Computed values

r2SCAN+rVV10 gives GdLiNa₂Br₆ in R3 a calculated band gap of 3.44 eV.
r2SCAN+D3(BJ) gives PtTe in R-3m (+0.8% biaxial strain in the (0001) plane) a calculated band gap of 0.00 eV. As measured, unstrained PtTe (R-3m) has a band gap of 0 eV (a metal, no gap).
r2SCAN predicts that InYS₃ in P2₁/m has a calculated band gap of 2.38 eV.
G0W0@HSE06 predicts that chalcopyrite zinc tin arsenide (at the r2SCAN+rVV10 geometry) has a calculated band gap of 0.90 eV. In experiments on ZnSnAs2 (I-42d), the band gap is 0.7 eV.
HSE06 gives MgBe3O4 in I-42m a calculated band gap of 7.75 eV.
r2SCAN predicts that Bi₂GaZr₃Hf₃ in P6̄2m (under biaxial strain of +4.5% in the (112̄0) plane, other dimensions fixed) has a calculated band gap of 0.00 eV.
evGW0@PBEsol predicts that calcium pyrotantalate in C2/m has a calculated band gap of 6.80 eV.
HSE06 predicts that C₂₄H₁₂Cl₄N₄O₂S₈ in P1̄ has a calculated band gap of 0.00 eV.